{"compound": "KLi₂Bi", "space_group": "R3̄m", "method": "PBEsol", "remark": "without LO-TO splitting", "ω_max(Γ) [1/cm]": 356}
{"compound": "Ti₅Rh₄Al", "space_group": "P4/mmm", "method": "PBEsol", "remark": "without LO-TO splitting", "ω_max(Γ) [1/cm]": 330}
{"compound": "Ga4GeAs2Se", "space_group": "I-42m", "system": "on the lattice of Ga4GeSb2Se", "method": "PBEsol", "remark": "without LO-TO splitting", "ω_max(Γ) [1/cm]": 246}
{"compound": "CrTiCoSi", "space_group": "F4̄3m", "method": "SevenNet-0 (machine-learned potential)", "remark": "without LO-TO splitting", "ω_max(Γ) [1/cm]": 286}
{"compound": "Cs₂AgBiCl₆ double perovskite", "space_group": "Fm3̄m", "experiment": "highest zone-centre phonon = 280 cm⁻¹ (single crystal, Raman spectroscopy at 532 nm)", "method": "r2SCAN+rVV10", "remark": "without LO-TO splitting", "ω_max(Γ) [1/cm]": 286}
{"compound": "Ti₆Nb₄CoPd", "space_group": "I4/mmm", "system": "+1.5% biaxial strain in the (110) plane, other dimensions held", "method": "MACE-MPA-0 (machine-learned potential)", "remark": "without LO-TO splitting", "ω_max(Γ) [1/cm]": 228}
{"compound": "BaSi", "space_group": "Cmcm", "method": "HISS", "remark": "without LO-TO splitting", "ω_max(Γ) [1/cm]": 348}
{"compound": "InHfSbO₆", "space_group": "P3̄1c", "method": "r2SCAN", "remark": "without LO-TO splitting", "ω_max(Γ) [1/cm]": 686}
{"compound": "B2 WMo", "system": "-1% biaxial strain in the (001) plane", "method": "PBEsol", "remark": "without LO-TO splitting", "ω_max(Γ) [1/cm]": 195}
{"compound": "FeCoNi₂", "space_group": "P4/mmm", "system": "+2% biaxial strain in the (001) plane", "method": "PBEsol", "remark": "without LO-TO splitting", "ω_max(Γ) [1/cm]": 275}
{"compound": "Zr₂PtPdAl₂", "space_group": "P6̄m2", "method": "r2SCAN", "remark": "without LO-TO splitting", "ω_max(Γ) [1/cm]": 317}
{"compound": "Ti4PAsBiSb", "space_group": "P2/m", "system": "-1.5% biaxial strain in the (001) plane", "method": "PBEsol", "remark": "without LO-TO splitting", "ω_max(Γ) [1/cm]": 456}
{"compound": "YPb₂SbO₆", "space_group": "C2/m", "system": "+3% shear strain between [001] and [010]", "method": "PBEsol", "remark": "without LO-TO splitting", "ω_max(Γ) [1/cm]": 721}
{"compound": "V₈Pt", "space_group": "I4/mmm", "method": "PBEsol", "remark": "without LO-TO splitting", "ω_max(Γ) [1/cm]": 346}
{"compound": "HfTiPtSe₆", "space_group": "P3m1", "method": "rVV10", "remark": "without LO-TO splitting", "ω_max(Γ) [1/cm]": 260}
{"compound": "Rb₂CdTiO₄", "space_group": "I4̄", "method": "PBEsol", "remark": "without LO-TO splitting", "ω_max(Γ) [1/cm]": 756}
{"compound": "chalcopyrite CdGeP₂", "system": "-0.5% biaxial strain in the (001) plane", "method": "r2SCAN", "remark": "without LO-TO splitting", "ω_max(Γ) [1/cm]": 384}
{"compound": "T′-phase Nd₂CuO₄", "experiment": "highest zone-centre phonon = 511 cm⁻¹ (tetragonal T' structure, single crystal, infrared reflectivity)", "method": "r2SCAN", "remark": "without LO-TO splitting", "ω_max(Γ) [1/cm]": 513}
{"compound": "ZrNi₂Si₂", "space_group": "I4/mmm", "system": "on the lattice of TaNi2Si2", "method": "HSE06", "remark": "without LO-TO splitting", "ω_max(Γ) [1/cm]": 534}
{"compound": "SrHfPt₂", "space_group": "P4/mmm", "method": "HSE06", "remark": "without LO-TO splitting", "ω_max(Γ) [1/cm]": 153}
{"compound": "Rb₂TeBr₄I₂", "space_group": "I4/m", "method": "PET-OMat-S (machine-learned potential)", "remark": "without LO-TO splitting", "ω_max(Γ) [1/cm]": 175}
{"compound": "defect zinc-blende Si₃P₄", "experiment": "Si3P4 (P-43m): highest zone-centre phonon = 494 cm⁻¹ (nanostructure, infrared absorption)", "method": "PET-OMat-S (machine-learned potential)", "remark": "without LO-TO splitting", "ω_max(Γ) [1/cm]": 500}
{"compound": "Ba₂Au₃Si", "space_group": "Pmm2", "method": "PET-OMAD-S (machine-learned potential)", "remark": "without LO-TO splitting", "ω_max(Γ) [1/cm]": 319}
{"compound": "SbOF₃", "space_group": "P2₁2₁2₁", "method": "r2SCAN", "remark": "without LO-TO splitting", "ω_max(Γ) [1/cm]": 891}
{"compound": "Ta₈Co", "space_group": "I4/mmm", "method": "PBEsol", "remark": "without LO-TO splitting", "ω_max(Γ) [1/cm]": 182}
{"compound": "ScCr₆Ge₆", "space_group": "Amm2", "method": "r2SCAN", "remark": "without LO-TO splitting", "ω_max(Γ) [1/cm]": 342}
{"compound": "TiNiAgAl", "space_group": "F4̄3m", "method": "vdW-DF-cx", "remark": "without LO-TO splitting", "ω_max(Γ) [1/cm]": 334}
{"compound": "zinc-blende BP", "space_group": "F-43m", "system": "+1% uniaxial strain along [110]", "experiment": "unstrained BP (zinc blende, F-43m): highest zone-centre phonon = 794 cm⁻¹ (300 K, Raman scattering)", "method": "r2SCAN+D3(BJ)-ATM", "remark": "without LO-TO splitting", "ω_max(Γ) [1/cm]": 825}
{"compound": "BaAg2GeSe2S2", "space_group": "C2", "method": "r2SCAN+rVV10", "remark": "without LO-TO splitting", "ω_max(Γ) [1/cm]": 379}
{"compound": "Sr₂NbN₃", "space_group": "C2/c", "method": "r2SCAN", "remark": "without LO-TO splitting", "ω_max(Γ) [1/cm]": 904}
{"compound": "Ho(SeO₃)Cl", "space_group": "Pnma", "method": "r2SCAN", "remark": "without LO-TO splitting", "ω_max(Γ) [1/cm]": 879}
{"compound": "CdHfN₂", "space_group": "R3̄m", "method": "GAM", "remark": "without LO-TO splitting", "ω_max(Γ) [1/cm]": 558}